First-principles data

InNaBr4 [P212121]; r2SCAN+rVV10; cell volume per atom 31.3 Å³ per atom; vs expt.: volume = 32.80 Å³/atom (diffraction)
AlGaNP [P3m1], +3% axial strain in the [0001] direction; SCAN+rVV10; cell volume per atom 15.7 Å³ per atom
Bi3Se4 [R-3m]; GFN1-xTB (tight binding) (remark: doubtful: it relaxed to a cell whose proportions differ from the given one's by over 8%); cell volume per atom 25.8 Å³ per atom; vs expt.: volume = 29.67 Å³/atom (diffraction)
CaIr2SiSn [I4mm]; vdW-DF-cx; cell volume per atom 18.9 Å³ per atom
Ga5In2Ag3 [C2/c]; r²SCAN; cell volume per atom 19.6 Å³ per atom
TiFeAs [P-62m]; PET-OMat-S (machine-learned potential); cell volume per atom 13.6 Å³ per atom
Sr2LaWO6 [C2/m]; r2SCAN+U; cell volume per atom 15.1 Å³ per atom
Ni2RuAgC [P4/mmm]; GGA-PBEsol; cell volume per atom 11.6 Å³ per atom
GaMo4S8 [F-43m]; PBE+U; cell volume per atom 21.4 Å³ per atom; vs expt.: volume = 17.77 Å³/atom (diffraction)
TiSi3NbC5 [P3m1], -0.5% axial strain in the [0001] direction; GAM; cell volume per atom 11.6 Å³ per atom
NiSrF6 [R-3m], -1.5% (11-20) biaxial strain; r²SCAN; cell volume per atom 11.9 Å³ per atom; vs expt.: unstrained NiSrF6 (R-3m): volume = 12.02 Å³/atom (diffraction)
Ga2AuCuTe4 [I-42m]; r2SCAN+rVV10; cell volume per atom 28.2 Å³ per atom
NiCuF4 [Pc]; r2SCAN+U; cell volume per atom 11.1 Å³ per atom
Pb2AgLiI6 [R3]; r2SCAN+SOC; cell volume per atom 38.2 Å³ per atom
MgLa2HfO6 [R-3]; r2SCAN0; cell volume per atom 12.8 Å³ per atom
Ti8FeAg3 [P4/mmm]; r²SCAN; cell volume per atom 16.3 Å³ per atom